First-principles data

- PdCu3Zn6 [P21/m]: DFT-r2SCAN energy above hull (E_hull) 31 meV per atom, cohesive energy E_c 2.65 eV per atom, density of states at the Fermi level 0.25 per eV per atom, bare Sommerfeld coefficient 5.9 mJ/(mol K²), theoretical density 8.77 g/cm^3
- orthorhombic Mn₃Pt₄Zn [Pmmm, no. 47]: DFT-r2SCAN energy above hull (E_hull) 12 meV per atom, cohesive energy E_c 4.95 eV per atom, density of states at the Fermi level 0.16 per eV per atom, bare Sommerfeld coefficient 3.12 mJ/(mol K²), theoretical density 14.35 g/cm^3, formation energy E_f calculated with spin–orbit coupling (SOC) -0.693 eV per atom
- orthorhombic Sn₁₃Sr₃ [Amm2, no. 38]: DFT-r2SCAN energy above hull (E_hull) 116 meV per atom, cohesive energy E_c 3.21 eV per atom, density of states at the Fermi level 0.44 per eV per atom, bare Sommerfeld coefficient 16.6 mJ/(mol K²), theoretical density 6.33 g/cm^3, formation energy E_f calculated with spin–orbit coupling (SOC) -0.223 eV per atom
- rhombohedral Ca₃Ni₇Pt₂ [R3̄m, no. 166]: DFT-r2SCAN energy above hull (E_hull) 118 meV per atom, cohesive energy E_c 4.44 eV per atom, density of states at the Fermi level 0.61 per eV per atom, bare Sommerfeld coefficient 17.2 mJ/(mol K²), theoretical density 8.40 g/cm^3, formation energy E_f calculated with spin–orbit coupling (SOC) -0.256 eV per atom
- orthorhombic CaInSc [Pnma, no. 62]: DFT-r2SCAN energy above hull (E_hull) 49 meV per atom, cohesive energy E_c 3.26 eV per atom, density of states at the Fermi level 0.02 per eV per atom, bare Sommerfeld coefficient 0.18 mJ/(mol K²), theoretical density 3.94 g/cm^3
- monoclinic GaSbY₄ [C2/c, no. 15]: DFT-r2SCAN energy above hull (E_hull) 88 meV per atom, cohesive energy E_c 4.33 eV per atom, density of states at the Fermi level 0.65 per eV per atom, bare Sommerfeld coefficient 9.18 mJ/(mol K²), theoretical density 5.31 g/cm^3, formation energy E_f calculated with spin–orbit coupling (SOC) -0.686 eV per atom
- tetragonal Au₄Ga₃PdSr₂ [P4̄m2, no. 115]: DFT-r2SCAN energy above hull (E_hull) 82 meV per atom, cohesive energy E_c 3.60 eV per atom, density of states at the Fermi level 0.39 per eV per atom, bare Sommerfeld coefficient 9.1 mJ/(mol K²), theoretical density 9.93 g/cm^3, formation energy E_f calculated with spin–orbit coupling (SOC) -0.620 eV per atom
- cubic Co₂₄Ni₅ [I4̄3m, no. 217]: DFT-r2SCAN energy above hull (E_hull) 74 meV per atom, cohesive energy E_c 4.65 eV per atom, density of states at the Fermi level 0.97 per eV per atom, bare Sommerfeld coefficient 66.4 mJ/(mol K²), theoretical density 9.00 g/cm^3
- Heusler InMnNi₂: DFT-r2SCAN energy above hull (E_hull) 49 meV per atom, cohesive energy E_c 3.94 eV per atom, density of states at the Fermi level 0.83 per eV per atom, bare Sommerfeld coefficient 7.80 mJ/(mol K²), theoretical density 8.71 g/cm^3
- orthorhombic Mn₅PdPt₄ [Pmmm, no. 47]: DFT-r2SCAN energy above hull (E_hull) 1 meV per atom, cohesive energy E_c 5.02 eV per atom, density of states at the Fermi level 0.09 per eV per atom, bare Sommerfeld coefficient 2.1 mJ/(mol K²), theoretical density 13.13 g/cm^3, formation energy E_f calculated with spin–orbit coupling (SOC) -0.703 eV per atom
- rhombohedral B₂Ca₃IrNi₆ [R3̄m, no. 166]: DFT-r2SCAN energy above hull (E_hull) 0.0 meV per atom, cohesive energy E_c 4.85 eV per atom, density of states at the Fermi level 0.54 per eV per atom, bare Sommerfeld coefficient 15.2 mJ/(mol K²), theoretical density 7.04 g/cm^3, formation energy E_f calculated with spin–orbit coupling (SOC) -0.379 eV per atom
- tetragonal Mn₃TaTi₂ [P4/mmm, no. 123]: DFT-r2SCAN energy above hull (E_hull) 5 meV per atom, cohesive energy E_c 4.62 eV per atom, density of states at the Fermi level 0.60 per eV per atom, bare Sommerfeld coefficient 8.52 mJ/(mol K²), theoretical density 8.78 g/cm^3, formation energy E_f calculated with spin–orbit coupling (SOC) -0.127 eV per atom
- hexagonal CdEuSn [P6₃mc, no. 186]: DFT-r2SCAN energy above hull (E_hull) 0.0 meV per atom, cohesive energy E_c 2.82 eV per atom, density of states at the Fermi level 0.14 per eV per atom, bare Sommerfeld coefficient 0.99 mJ/(mol K²), theoretical density 7.67 g/cm^3, formation energy E_f calculated with spin–orbit coupling (SOC) -0.649 eV per atom
- orthorhombic AuGa₃Pd [Immm, no. 71]: DFT-r2SCAN energy above hull (E_hull) 67 meV per atom, cohesive energy E_c 3.54 eV per atom, density of states at the Fermi level 0.31 per eV per atom, bare Sommerfeld coefficient 3.65 mJ/(mol K²), theoretical density 10.01 g/cm^3, formation energy E_f calculated with spin–orbit coupling (SOC) -0.339 eV per atom
- tetragonal GaIrMnNi [I4̄m2, no. 119]: DFT-r2SCAN energy above hull (E_hull) 0.0 meV per atom, cohesive energy E_c 4.93 eV per atom, density of states at the Fermi level 0.20 per eV per atom, bare Sommerfeld coefficient 1.84 mJ/(mol K²), theoretical density 12 g/cm^3, formation energy E_f calculated with spin–orbit coupling (SOC) -0.463 eV per atom
- orthorhombic VW₂ [Fmmm, no. 69]: DFT-r2SCAN energy above hull (E_hull) 31 meV per atom, cohesive energy E_c 6.93 eV per atom, density of states at the Fermi level 0.54 per eV per atom, bare Sommerfeld coefficient 3.78 mJ/(mol K²), theoretical density 15.41 g/cm^3, formation energy E_f calculated with spin–orbit coupling (SOC) -0.055 eV per atom
- monoclinic As₄Hf₂Ni₃PdZr [Pm, no. 6]: DFT-r2SCAN energy above hull (E_hull) 28 meV per atom, cohesive energy E_c 5.18 eV per atom, density of states at the Fermi level 0.12 per eV per atom, bare Sommerfeld coefficient 3.1 mJ/(mol K²), theoretical density 9.39 g/cm^3, formation energy E_f calculated with spin–orbit coupling (SOC) -0.822 eV per atom
- Sc4GeSeS2 [P2/m]: DFT-r2SCAN energy above hull (E_hull) 19 meV per atom, cohesive energy E_c 5.33 eV per atom, density of states at the Fermi level 0.36 per eV per atom, bare Sommerfeld coefficient 6.80 mJ/(mol K²), theoretical density 4.27 g/cm^3
- FePt [I41/amd]: DFT-r2SCAN energy above hull (E_hull) 63 meV per atom, cohesive energy E_c 5.45 eV per atom, density of states at the Fermi level 0.74 per eV per atom, bare Sommerfeld coefficient 3.48 mJ/(mol K²), theoretical density 14.9 g/cm^3, formation energy E_f calculated with spin–orbit coupling (SOC) -0.267 eV per atom [expt.: FePt (P4/mmm): formation enthalpy -46 kJ/mol (high-temperature direct synthesis calorimetry); FePt (tetraferroplatinum, P4/mmm): density 15.07 g/cm³]
- tetragonal AlAu₅Bi [P4/mmm, no. 123]: DFT-r2SCAN energy above hull (E_hull) 101 meV per atom, cohesive energy E_c 3.34 eV per atom, density of states at the Fermi level 0.32 per eV per atom, bare Sommerfeld coefficient 5.32 mJ/(mol K²), theoretical density 14.46 g/cm^3, formation energy E_f calculated with spin–orbit coupling (SOC) -0.044 eV per atom
- tetragonal Ni₃RhSi₄Zr₂ [P4̄m2, no. 115]: DFT-r2SCAN energy above hull (E_hull) 10 meV per atom, cohesive energy E_c 5.83 eV per atom, density of states at the Fermi level 0.26 per eV per atom, bare Sommerfeld coefficient 6.2 mJ/(mol K²), theoretical density 6.85 g/cm^3
- Ca5AgSn4 [P4/mmm]: DFT-r2SCAN energy above hull (E_hull) 90 meV per atom, cohesive energy E_c 3.24 eV per atom, density of states at the Fermi level 0.35 per eV per atom, bare Sommerfeld coefficient 8.4 mJ/(mol K²), theoretical density 4.77 g/cm^3, formation energy E_f calculated with spin–orbit coupling (SOC) -0.611 eV per atom
- cubic InLa₄Pt [F4̄3m, no. 216]: DFT-r2SCAN energy above hull (E_hull) 13 meV per atom, cohesive energy E_c 4.67 eV per atom, density of states at the Fermi level 0.96 per eV per atom, bare Sommerfeld coefficient 13.56 mJ/(mol K²), theoretical density 7.64 g/cm^3, formation energy E_f calculated with spin–orbit coupling (SOC) -0.693 eV per atom
- Ca3Cu5Ga6 [Pmmn]: DFT-r2SCAN energy above hull (E_hull) 39 meV per atom, cohesive energy E_c 3.40 eV per atom, density of states at the Fermi level 0.36 per eV per atom, bare Sommerfeld coefficient 11.9 mJ/(mol K²), theoretical density 5.93 g/cm^3